Simulation summary

Crystal  Space group  Functional  Result  experiment
Mg2PdSi2  C2/m  r2SCAN meta-GGA  modulus of elasticity in shear 35.2 GPa; E-modulus 94.0 GPa; Poisson ratio 0.33; crystal density 4.10 g/cm^3; bulk modulus of elasticity 93.3 GPa; universal anisotropy index (5G_V/GR + KV/KR − 6) 1.8  -
Zr3CuC  Cmcm  r2SCAN meta-GGA  modulus of elasticity in shear 68.3 GPa; E-modulus 176 GPa; Poisson ratio 0.29; crystal density 6.75 g/cm^3; bulk modulus of elasticity 137 GPa; universal anisotropy index (5G_V/GR + KV/KR − 6) 0.27  -
trigonal In2Ti3C2  P-3m1, no. 164  r2SCAN meta-GGA  modulus of elasticity in shear 70 GPa; E-modulus 179 GPa  -
monoclinic C12H28Cd3N30O2  C2, no. 5  r2SCAN+rVV10  modulus of elasticity in shear 11.8 GPa; E-modulus 31.6 GPa; Poisson ratio 0.34; crystal density 2.38 g/cm^3; bulk modulus of elasticity 30.5 GPa; universal anisotropy index (5G_V/GR + KV/KR − 6) 0.82  -
Mn2Pt9Ag  P4/mmm  r2SCAN meta-GGA  modulus of elasticity in shear 76.3 GPa; E-modulus 205 GPa; Poisson ratio 0.35; crystal density 18 g/cm^3; bulk modulus of elasticity 223 GPa; universal anisotropy index (5G_V/GR + KV/KR − 6) 0.46  -
Ti3ZnN  Pm-3m  r2SCAN meta-GGA  modulus of elasticity in shear 99.9 GPa; E-modulus 251 GPa; Poisson ratio 0.26; crystal density 5.43 g/cm^3; bulk modulus of elasticity 174 GPa; universal anisotropy index (5G_V/GR + KV/KR − 6) 0.11  -
orthorhombic Ga4Mg4Sr3  Immm, no. 71  r2SCAN meta-GGA  modulus of elasticity in shear 25.4 GPa; E-modulus 62.6 GPa; Poisson ratio 0.23; crystal density 3.74 g/cm^3; bulk modulus of elasticity 39.0 GPa; universal anisotropy index (5G_V/GR + KV/KR − 6) 0.47  -
monoclinic scandium(III) oxide  -  r2SCAN meta-GGA  modulus of elasticity in shear 85 GPa; E-modulus 221 GPa  Sc2O3 (Ia-3): shear modulus = 90.5 GPa (on a polycrystal), Young's modulus = 228 GPa (polycrystal, 99.8% dense, ultrasonic pulse-echo)
monoclinic BiAg3F6  P21/c, no. 14  r2SCAN meta-GGA  modulus of elasticity in shear 7.2 GPa; E-modulus 20.5 GPa; Poisson ratio 0.43; crystal density 6.74 g/cm^3; bulk modulus of elasticity 37.4 GPa; universal anisotropy index (5G_V/GR + KV/KR − 6) 1.9  -
ceria (cerium(IV) oxide)  -  r2SCAN meta-GGA  modulus of elasticity in shear 78.2 GPa; E-modulus 206 GPa  shear modulus = 82.7 GPa (cubic fluorite, ceramic, ultrasonic shear sound speed and XRD density), Young's modulus = 215 GPa (polycrystal, nanoindentation)
perovskite mercury titanate  R-3c, no. 167  r2SCAN meta-GGA  modulus of elasticity in shear 87.4 GPa; E-modulus 230 GPa; Poisson ratio 0.31; crystal density 8.62 g/cm^3; bulk modulus of elasticity 203 GPa; universal anisotropy index (5G_V/GR + KV/KR − 6) 0.11  -
orthorhombic MoSr2BaN4  Pmn21, no. 31  r2SCAN meta-GGA  modulus of elasticity in shear 18.2 GPa; E-modulus 50.4 GPa; Poisson ratio 0.38; crystal density 4.76 g/cm^3; bulk modulus of elasticity 67.8 GPa; universal anisotropy index (5G_V/GR + KV/KR − 6) 1.8  -
orthorhombic PtBaSi2  Pmmn, no. 59  r2SCAN meta-GGA  modulus of elasticity in shear 30.8 GPa; E-modulus 81.2 GPa; Poisson ratio 0.32; crystal density 7.15 g/cm^3; bulk modulus of elasticity 71.7 GPa; universal anisotropy index (5G_V/GR + KV/KR − 6) 2.8  -
RhGe  Pnma  r2SCAN meta-GGA  modulus of elasticity in shear 64 GPa; E-modulus 170 GPa  -
hexagonal ordered Sc1.5Al0.5N  P63/mmc, no. 194  r2SCAN meta-GGA  modulus of elasticity in shear 100 GPa; E-modulus 241 GPa; Poisson ratio 0.20; crystal density 3.62 g/cm^3; bulk modulus of elasticity 134 GPa; universal anisotropy index (5G_V/GR + KV/KR − 6) 0.03  -
Cr2PdAu6  C2/m  r2SCAN meta-GGA  modulus of elasticity in shear 40.8 GPa; E-modulus 112 GPa; Poisson ratio 0.37; crystal density 15.4 g/cm^3; bulk modulus of elasticity 144 GPa; universal anisotropy index (5G_V/GR + KV/KR − 6) 0.71  -
hexagonal SnCu2Li  P63/mmc, no. 194  r2SCAN meta-GGA  modulus of elasticity in shear 50 GPa; E-modulus 125 GPa  -
tetragonal In2PdTi  P4/mmm, no. 123  r2SCAN meta-GGA  modulus of elasticity in shear 47.6 GPa; E-modulus 125 GPa; Poisson ratio 0.31; crystal density 8.71 g/cm^3; bulk modulus of elasticity 109 GPa; universal anisotropy index (5G_V/GR + KV/KR − 6) 1.5  -
1T-platinum disulphide  P-3m1, no. 164  r2SCAN+rVV10  modulus of elasticity in shear 35.3 GPa; E-modulus 85.6 GPa; Poisson ratio 0.21; crystal density 7.68 g/cm^3; bulk modulus of elasticity 23.3 GPa; universal anisotropy index (5G_V/GR + KV/KR − 6) 7.2  density = 7.66 g/cm³ (hexagonal, powder)
LaCrO4(OH)  P21/c  r2SCAN meta-GGA  modulus of elasticity in shear 25.8 GPa; E-modulus 69.4 GPa; Poisson ratio 0.34; crystal density 4.31 g/cm^3; bulk modulus of elasticity 73.7 GPa; universal anisotropy index (5G_V/GR + KV/KR − 6) 1.8  -
wurtzite beryllium selenide  P63mc, no. 186  r2SCAN meta-GGA  modulus of elasticity in shear 56 GPa; E-modulus 136 GPa  -
tetragonal ordered Mg0.5Zn0.5SiAs2  I-4, no. 82  r2SCAN+rVV10  modulus of elasticity in shear 38 GPa; E-modulus 98 GPa  -
cubic ordered Mg0.25Cd0.75Se  P-43m, no. 215  r2SCAN+rVV10  modulus of elasticity in shear 15.0 GPa; E-modulus 41.1 GPa; Poisson ratio 0.37; crystal density 5.06 g/cm^3; bulk modulus of elasticity 53.0 GPa; universal anisotropy index (5G_V/GR + KV/KR − 6) 1.3  -
monoclinic LaSrC4  C2/m, no. 12  r2SCAN meta-GGA  modulus of elasticity in shear 33.9 GPa; E-modulus 88.1 GPa; Poisson ratio 0.30; crystal density 4.25 g/cm^3; bulk modulus of elasticity 70.3 GPa; universal anisotropy index (5G_V/GR + KV/KR − 6) 4.1  -
rhombohedral Pd3Se2  R32, no. 155  r2SCAN meta-GGA  modulus of elasticity in shear 33 GPa; E-modulus 89 GPa  -
MgCrP2O7  C2  r2SCAN+U  modulus of elasticity in shear 64 GPa; E-modulus 163 GPa  -
monoclinic AsTeSe  C2/m, no. 12  r2SCAN+rVV10  modulus of elasticity in shear 13.3 GPa; E-modulus 34.2 GPa; Poisson ratio 0.28; crystal density 5.52 g/cm^3; bulk modulus of elasticity 22.3 GPa; universal anisotropy index (5G_V/GR + KV/KR − 6) 2.4  -
MAX-phase GaTa2C  -  r2SCAN meta-GGA  modulus of elasticity in shear 121 GPa; E-modulus 306 GPa  -
MnCr2NbO8  Cmmm  r2SCAN+U  modulus of elasticity in shear 109 GPa; E-modulus 282 GPa; Poisson ratio 0.29; crystal density 5.19 g/cm^3; bulk modulus of elasticity 221 GPa; universal anisotropy index (5G_V/GR + KV/KR − 6) 1.8  -
Na4MgSi2Se6  C2  r2SCAN meta-GGA  modulus of elasticity in shear 21.0 GPa; E-modulus 51.5 GPa; Poisson ratio 0.23; crystal density 3.50 g/cm^3; bulk modulus of elasticity 31.3 GPa; universal anisotropy index (5G_V/GR + KV/KR − 6) 0.16  density = 3.506 g/cm³ (monoclinic, from X-ray cell)
tetragonal Al8Cu4Ba  I4/mmm, no. 139  r2SCAN meta-GGA  modulus of elasticity in shear 64.9 GPa; E-modulus 158 GPa; Poisson ratio 0.22; crystal density 4.84 g/cm^3; bulk modulus of elasticity 93.8 GPa; universal anisotropy index (5G_V/GR + KV/KR − 6) 0.02  -
monoclinic Pd5As  C2/m, no. 12  r2SCAN meta-GGA  modulus of elasticity in shear 45.7 GPa; E-modulus 125 GPa; Poisson ratio 0.37; crystal density 11.1 g/cm^3; bulk modulus of elasticity 165 GPa; universal anisotropy index (5G_V/GR + KV/KR − 6) 0.56  Pd5As (monoclinic): density = 11.33 g/cm³ (single crystal, measured density)